DFT results

Compound, Symmetry, Method, Remark, Volume [Å³ per atom], expt.
Ba2(AsO4)F, Pbcm, r2SCAN+rVV10, -, 17.6, -
Fe2SiTi, "Fm-3m, cubic", r²SCAN, -, 11.2, -
Hf2Ni3CuGa2, P3m1, r²SCAN, -, 14.3, -
Cl4CsFe, "Pnma, orthorhombic", r2SCAN+U+rVV10, -, 31.5, volume = 32.85 Å³/atom (diffraction)
Ba3CaIr4Ta4, "I4mm, tetragonal", PET-MAD-S 1.6 (machine-learned potential), -, 27.4, -
PtSi2Ti2, "C2/m, monoclinic", HSE, -, 14.8, -
InNi2Sc2, "P4/mbm, tetragonal", r2SCAN+rVV10, -, 16.7, -
Cr2GaSe8V2, "Imm2, orthorhombic", r²SCAN, -, 21.4, -
MgAu2Sn, Pm, SevenNet-l3i5 (machine-learned potential), doubtful, 20.9, -
CoNbPd, "Imm2, orthorhombic", HSE, doubtful, 14.3, -
BiGeO6Sb, "P-31c, trigonal", r²SCAN, -, 12.7, -
CuMnSi2, "P2_1, monoclinic", PET-OMat-S (machine-learned potential), -, 11.8, -